Within r²SCAN, orthorhombic BaTa2O6 (barium metatantalate) in Pbam, #55 is found to have a shear modulus of elasticity of 70.1 GPa, a Young's modulus (Y) of 180 GPa, a Poisson's ratio σ of 0.28, a calculated density of 7.92 g/cm³, a bulk modulus of 125 GPa and a Ranganathan–Ostoja-Starzewski anisotropy index of 1.8. In experiments on BaTa2O6 (hexagonal, P6/mmm), the density is 7.65 g/cm³ (experimental density).

Within r2SCAN+rVV10, orthorhombic Ca3Ir in Cmcm, #63 is found to have a shear modulus of elasticity of 17.6 GPa, a Young's modulus (Y) of 44.5 GPa, a Poisson's ratio σ of 0.26, a calculated density of 4.51 g/cm³, a bulk modulus of 26.8 GPa and a Ranganathan–Ostoja-Starzewski anisotropy index of 2.2.

Within r²SCAN, orthorhombic FeCoB in Fmmm, #69 is found to have a shear modulus of elasticity of 148 GPa and a Young's modulus (Y) of 375 GPa.

epsilon-iron oxyhydroxide was studied in r2SCAN+U, where its shear modulus of elasticity equals 90.9 GPa, its Young's modulus (Y) equals 226 GPa, its Poisson's ratio σ equals 0.24, its calculated density equals 4.43 g/cm³, its bulk modulus equals 144 GPa and its Ranganathan–Ostoja-Starzewski anisotropy index equals 0.15. Experiment gives FeO(OH) (Pmn21) a bulk modulus of 142.8 GPa (powder, energy-dispersive XRD in a multi-anvil press). Experiment gives FeO(OH) (goethite, Pnma) a density of 4.268 g/cm³.